DFT results

Compound & Symmetry & Case & Method & Volume [Å³ per atom] & experiment \\
\hline
BeSiSb2 & I-42d & - & AM05 & 24.4 & - \\
LiRbTe & F-43m, #216 & - & WC & 38.9 & - \\
TiV7 & R-3m, #166 & - & r2SCAN meta-GGA & 14.1 & - \\
Fe3Si5U2 & Ibam, #72 & - & r2SCAN meta-GGA & 15.0 & - \\
AgAu2NSr6 & P2_1/c, #14 & - & r2SCAN meta-GGA & 31.7 & - \\
monoclinic CaO6Sr2W & - & - & optB88-vdW & 14.0 & volume = 13.84 Å³/atom (293 K, diffraction) \\
AgAu3Mg6 & P2_1/m, #11 & - & r2SCAN meta-GGA & 18.3 & - \\
Ba4Nb2O12Tc & R3m, #160 & - & r2SCAN meta-GGA & 14.2 & - \\
C5CrSi3Ti & P3m1, #156 & - & r2SCAN meta-GGA & 11.1 & - \\
Al2Ca3Te6 & R3, #146 & - & PBEsol+D3 & 35.3 & - \\
ordered Rb0.5K0.5Br0.5I0.5 & P4/mmm, #123 & +1.6% biaxial strain parallel to (110) & PET-OMat-S+D3(BJ) (machine-learned potential) & 43.7 & - \\
InMgZn6 & P-6m2, #187 & - & DFT (PBEsol) & 16.3 & - \\
RhV & P4/mmm, #123 & - & HSE06 hybrid DFT & 13.2 & volume = 13.58 Å³/atom (diffraction) \\
Ga2GeNi2 & P-3m1, #164 & - & r2SCAN meta-GGA & 13.7 & - \\
Ag2AsInTe4 & I-4, #82 & - & r2SCAN meta-GGA & 34.0 & - \\
In2LiPaS6 & R3, #146 & - & r2SCAN meta-GGA & 22.6 & - \\